According to HSE06, CdNpCl6 (space group C2/m) has a calculated minimum direct band gap of 3.47 eV.

According to HSE06, CuAu-ordered Ga$_{0.5}$Al$_{0.5}$As has a calculated minimum direct band gap of 1.91 eV.

According to HSE06, Ni$_{2}$LiTeO$_{6}$ (space group R3) has a calculated minimum direct band gap of 2.40 eV and a calculated E$_{gap}$ with SO coupling of 2.28 eV.

According to HSE06, LaY(BF4)6 (space group R-3) has a calculated minimum direct band gap of 9.42 eV and a calculated E$_{gap}$ with SO coupling of 9.38 eV.

According to HSE06, C$_{12}$H$_{8}$INO$_{2}$ (space group Fdd2) has a calculated minimum direct band gap of 2.69 eV, a calculated E$_{gap}$ with SO coupling of 2.50 eV and a calculated lowest direct energy gap with spin–orbit effects of 2.65 eV.

At the HSE06 level, the sodium ruthenium bromide Na$_{3}$RuBr$_{7}$ (space group Cm) shows a calculated minimum direct band gap of 1.64 eV.

At the HSE06 level, GdLi$_{3}$I$_{2}$Br$_{4}$ (space group C2) shows a calculated minimum direct band gap of 4.17 eV and a calculated E$_{gap}$ with SO coupling of 3.73 eV.

According to HSE06, CoMnGaO4 (space group P4122) has a calculated minimum direct band gap of 1.96 eV.

According to HSE06, C$_{20}$H$_{40}$Ag$_{2}$N$_{2}$O$_{6}$S$_{8}$ (space group P$\bar{1}$) has a calculated minimum direct band gap of 4.38 eV and a calculated E$_{gap}$ with SO coupling of 4.34 eV.

According to HSE06, BAsO3 (space group Pna21) has a calculated minimum direct band gap of 6.36 eV.

According to HSE06, DyGaI3Br (space group P21/c) (remark: 4f levels left out) has a calculated minimum direct band gap of 3.10 eV and a calculated E$_{gap}$ with SO coupling of 2.99 eV.

At the r²SCAN+rVV10 level, the lanthanum gold aluminum selenide La$_{2}$AuAlSe$_{5}$ (space group Cmc2$_{1}$) shows a calculated minimum direct band gap of 1.45 eV and a calculated E$_{gap}$ with SO coupling of 1.37 eV.

According to HSEsol, rock-salt CsF has a calculated minimum direct band gap of 7.39 eV.

At the HSE06 level, the platinum gallium oxide Pt$_{2}$Ga$_{2}$O$_{7}$ (space group Fd$\bar{3}$m) shows a calculated minimum direct band gap of 4.38 eV, a calculated E$_{gap}$ with SO coupling of 4.25 eV and a calculated lowest direct energy gap with spin–orbit effects of 4.25 eV.

According to HSE06, the rubidium indium rhodium oxide Rb$_{3}$In$_{3}$RhO$_{8}$ (space group R$\bar{3}$m) has a calculated minimum direct band gap of 1.57 eV.

At the r²SCAN+rVV10 level, the scandium zirconium fluoride ScZrF$_{7}$ (space group P2$_{1}$) shows a calculated minimum direct band gap of 6.41 eV.

According to HSE06, K3SbSe4 (space group R3c) has a calculated minimum direct band gap of 2.39 eV, a calculated E$_{gap}$ with SO coupling of 2.33 eV and a calculated lowest direct energy gap with spin–orbit effects of 2.33 eV.

At the r²SCAN+U level, CuFe5(PO4)6 (space group R3) shows a calculated minimum direct band gap of 1.08 eV.

At the HSE06 level, SrBa$_{2}$SbN (space group P4/mmm) shows a calculated minimum direct band gap of 0.27 eV, a calculated E$_{gap}$ with SO coupling of 0.26 eV and a calculated lowest direct energy gap with spin–orbit effects of 0.26 eV.

According to HSE06, the copper molybdenum oxide CuMo$_{2}$O$_{7}$ (space group P2/c) has a calculated minimum direct band gap of 3.58 eV.

In experiments on NiO (R-3m), the band gap is 4.0 eV (powder, O K-edge x-ray emission and absorption). According to HSE06, the nickel oxide NiO (space group P6$_{3}$/mmc) has a calculated minimum direct band gap of 4.51 eV.

At the r²SCAN+rVV10 level, TlInSnCl6 (space group P312) shows a calculated minimum direct band gap of 3.06 eV and a calculated E$_{gap}$ with SO coupling of 2.67 eV.

According to HSE06, the potassium tantalum molybdenum oxide K$_{3}$Ta$_{2}$MoO$_{9}$ (space group C2/m) has a calculated minimum direct band gap of 0.94 eV.

According to HSE06, the lithium nickel oxide LiNi$_{2}$O$_{4}$ (space group Imma) has a calculated minimum direct band gap of 2.43 eV.

According to HSE06, the strontium antimonide SrSb (space group P$\bar{6}$2m) has a calculated minimum direct band gap of 1.36 eV, a calculated E$_{gap}$ with SO coupling of 0.11 eV and a calculated lowest direct energy gap with spin–orbit effects of 1.21 eV.

According to HSE06, C13H16N4O4S (space group P-1) has a calculated minimum direct band gap of 2.74 eV and a calculated E$_{gap}$ with SO coupling of 2.74 eV.

According to HSE06, C$_{4}$H$_{7}$Cl$_{3}$O (space group P2$_{1}$/c) has a calculated minimum direct band gap of 5.35 eV and a calculated E$_{gap}$ with SO coupling of 5.21 eV.

At the HSE06 level, Ag$_{2}$Cs$_{3}$I$_{2}$Br$_{3}$ (space group I4/mmm) shows a calculated minimum direct band gap of 3.28 eV, a calculated E$_{gap}$ with SO coupling of 2.05 eV and a calculated lowest direct energy gap with spin–orbit effects of 2.96 eV.

At the r2SCAN level, Li2Tl2SeS3 (space group C2) shows a calculated minimum direct band gap of 1.42 eV and a calculated E$_{gap}$ with SO coupling of 1.40 eV.

At the HSE06 level, LiCrV(P2O7)2 (space group P1) shows a calculated minimum direct band gap of 2.76 eV.

At the HSE06 level, RbCuCl4 (space group C2/c) shows a calculated minimum direct band gap of 1.88 eV and a calculated E$_{gap}$ with SO coupling of 1.85 eV.

According to r²SCAN+rVV10, the lithium cerium hafnium selenide Li$_{3}$Ce$_{3}$HfSe$_{8}$ (space group R$\bar{3}$m) has a calculated minimum direct band gap of 0.46 eV and a calculated E$_{gap}$ with SO coupling of 0.40 eV.